Computed values

With r2SCAN, we obtain for MgIr4Al3 (P4/mmm) a mean Bader basin volume (Mg) of 4.5 Å³, a mean Bader basin volume (Ir) of 22.9 Å³ and a mean Bader basin volume (Al) of 4.3 Å³. Calculations on Ca2Rh3PtSb4 (P-4m2) with r2SCAN yield a reflectance (450 nm) of 34 %, a reflectance (550 nm) of 45 %, a reflectance (633 nm) of 50 % and a reflectance (650 nm) of 53 %. With r2SCAN, we obtain for YPdPtIn (P6_3mc) an energy of formation of -0.99 eV/atom. With HSE06, we obtain for SrSmCuSe3 (Cmcm) (remark: 4f levels left out) a calculated band gap of 1.78 eV. With r2SCAN, we obtain for Fe3Ni4Ir (C2/m) an elastic constant (C46) of -6.6 GPa. With r2SCAN+rVV10 shifted to the HSE06 gap, we obtain for C12H21ClN2O (P-1) a refractive index at long wavelengths of 1.68, an electronic permittivity of 2.82, a refractive index at 589 nm of 1.71, a birefringence at long wavelengths of 0.166, a birefringence at 589 nm of 0.187 and a Abbe number of 34. Calculations on R-3m NaInS2(10-14) on F-43m GaAs(110) with r2SCAN+rVV10 with HSE06 band edges yield a valence offset (film less substrate) of -1.89 eV and a conduction offset (film less substrate) of -0.393 eV. With AM05, we obtain for scheelite-type CaMoO4 (I41/a) (remark: without LO-TO splitting) a top optical phonon of 879 cm-1. In the lab, it shows a highest zone-centre phonon of 877 cm⁻¹ (Raman spectroscopy). Calculations on Mg2ZnMoO6 (R3) with r2SCAN yield a field gradient Vzz (Zn) of 15.7 ×10²¹ V/m², a field gradient's asymmetry (Zn) of 0.00, a quadrupole coupling size (Zn) of 46.3 MHz, a highest NQR line (Zn) of 13.9 MHz, a field gradient Vzz (Mo) of 8.46 ×10²¹ V/m² and a field gradient's asymmetry (Mo) of 0.00. With r2SCAN with HSE06 band edges, we obtain for a vacant O site in CsNbB2O6 (Pmn2_1) (site 2a: 0 0.94 0.39) (remark: further charges may be stable) a zero phonon line (hole capture at charge +1) of 3.49 eV, a relaxation energy (hole capture at charge +1) of 0.78 eV, a mean phonon energy (hole capture at charge +1) of 123 meV, a classical barrier to nonradiative capture (hole capture at charge +1) of 2.33 eV, an emission peak if radiative (hole capture at charge +1) of 2.70 eV and an emission width at 300 K (hole capture at charge +1) of 0.74 eV. Calculations on glassy hafnium silicon tantalum oxide (Si/(Hf+Si+Ta) = 0.45, Ta/(Hf+Si+Ta) = 0.05) with r2SCAN+rVV10 (remark: a learned potential made the glass; this method failed its lab check; its conductivities tend to be low) yield a Allen-Feldman thermal conductivity (600 K) of 0.732 W/(m K). With r2SCAN, we obtain for ZrPdCuZn (F-43m) an energy of formation of -0.42 eV/atom. Calculations on C44H28 (P-1) with r2SCAN+rVV10 yield an energy of formation of 0.05 eV/atom. With r2SCAN with HSE06 band edges, we obtain for an In interstitial in In2Ti2O7 (C2/m) (growth conditions most conducive to defect formation) a formation energy with Fermi level in mid gap of 0.36 eV. Calculations on Sn3SeTe2 (Immm) with r2SCAN yield a volume of 30.6 Å³/atom. Calculations on Y2Mg3In4 (Cmce) with r2SCAN yield a nearest neighbours (Mg–In) of 2.81 Å and a nearest neighbours (Y–In) of 3.31 Å. Calculations on ZnCN2 (R-3m) (at 300 K) with r2SCAN yield a median free path (heat carriers) of 13 nm, a median speed (heat carriers) of 4.1 km/s and a median lifetime (heat carriers) of 3.0 ps. With r2SCAN, we obtain for substitutional Bi paired with the vacancy in diamond-cubic Ge a transition level above valence band (-1/-2) of 0.24 eV. Calculations on BaAl2 (Fd-3m) with r2SCAN yield a mean Bader charge (Ba) of 0.99 e and a mean Bader charge (Al) of -0.49 e. Calculations on LaRu2P2 (I4/mmm) with r2SCAN yield a resistivity rise at 300 K of 0.36 % per K, a resistivity at 77 K of 8.0 μΩ cm, a resistivity of 8nm wire along best of three axes at 300 K of 32 μΩ cm, a current weighted mean free path at 300 K of 3.3 nm, a Drude lifetime at 300 K of 5.9 fs and an electronic thermal conductivity by Wiedemann Franz at 300 K of 17 W/(m K). With r2SCAN+rVV10, we obtain for the (101) surface of Na4SeS (P4/mmm) a surface ionization energy of 4.17 eV. With r2SCAN, we obtain for full-Heusler Fe2TiGe (Fm-3m) (T = 600 K) a frequency below which heat is carried in 100 nm grains (50%) of 180 cm-1 and a frequency below which heat is carried in 100 nm grains (90%) of 286 cm-1. With PBEsol, we obtain for TiRhCu2 (I4/mmm) an elastic Debye temperature of 394.0 K. Calculations on CuGa5Se8 (P-42m) with r2SCAN yield a mean Bader basin volume (Cu) of 15.3 Å³, a mean Bader basin volume (Ga) of 14.8 Å³ and a mean Bader basin volume (Se) of 30.7 Å³.